Calculated properties

With r²SCAN+rVV10, we obtain for rhombohedral GeAs2Te4 in R-3m, #166 a density of 6.32 g/cm³, an energy above competing phases of 22 meV/atom and a cohesive energy of 2.89 eV/atom. Experimentally, GeAs2Te4 (R-3m) has a density of 6.26 g/cm³ (trigonal, X-ray density). Calculations on orthorhombic CoCeSi2 in Cmcm, #63 with DFT-r2SCAN (remark: the magnetic order is undecided) yield a largest atomic moment of 0.35 μB, a magnetisation of 0.00 T, a size of the spin polarisation at Fermi level of 0.0 % and a lead of parallel spins over the best other order of -2 meV per magnetic atom. Calculations on hexagonal BeV2BP in P-6m2, #187 with DFT-r2SCAN yield a net moment of 0.00 μB/atom. With PET-OMat-S (machine-learned potential), we obtain for cubic perovskite CaCsF3 in Pm-3m, #221 (at p = 4 GPa) a mean lattice thermal conductivity at 300 K of 2.997 W/(m K) and a mean lattice thermal conductivity at 300 K with a single isotope of each element of 3.011 W/(m K). With a learned potential, quasi-harmonic to first order, on a structure that the potential relaxed and DFT didn't, we obtain for tetragonal ordered Mg0.5Hg0.5Te in I-42d, #122 a mean linear thermal expansion at 300 K by a learned potential of 4.7 10⁻⁶/K, a mean linear thermal expansion from 300 to 1000 K by a learned potential of 5.1 10⁻⁶/K, a mean Grüneisen parameter at 300 K by a learned potential of 0.52, a thermal pressure coefficient at 300 K by a learned potential of 0.62 MPa/K, a thermal expansion along a at 300 K by a learned potential of 5.7 10⁻⁶/K and a thermal expansion along b at 300 K by a learned potential of 5.7 10⁻⁶/K. With rev-vdW-DF2, we obtain for vacancy-ordered double perovskite SnRb2Br6 a density of 4.24 g/cm³ and an energy above competing phases of -83 meV/atom. Calculations on cubic Mg2SiO4 in Fd-3m, #227 (at p = 2.5 GPa) with DFT-PBEsol yield a lowest optical phonon at the zone centre (negative if imaginary) of 205.5 cm⁻¹, a mean lattice thermal conductivity at 300 K of 35.80 W/(m K) and a mean lattice thermal conductivity at 300 K with a single isotope of each element of 36.98 W/(m K). In the lab, Mg2SiO4 (forsterite, Pnma) at ambient pressure shows a thermal conductivity of 5.12 W/(m K). Calculations on orthorhombic KNa2B3F12 in C222, #21 with r²SCAN, of the electrons alone, at long wavelengths yield a birefringence of 0.020 and a refractive index of 1.276. Calculations on monoclinic NpAsS in P21/m, #11 with DFT-r2SCAN yield a density of 8.69 g/cm³, an energy above competing phases of -105 meV/atom, a cohesive energy of 5.04 eV/atom and a states at Fermi level of 0.10 per eV per atom. Calculations on hexagonal Cd2Hg2LaCs in P63/mmc, #194 with phonons alone in r²SCAN, at 300 K yield a mean free path of electrons at 300 K in r2SCAN of 3.9 nm. With DFT-r2SCAN, we obtain for triclinic Mn3F8 in P-1, #2 an energy of formation of -2.84 eV/atom. Calculations on wurtzite BP in P63mc, #186 (at p = 2 GPa) with HSE06@PBE yield a calculated band gap of 1.61 eV. In experiments on BP (F-43m) at ambient pressure, the band gap is 2.0 eV (300 K).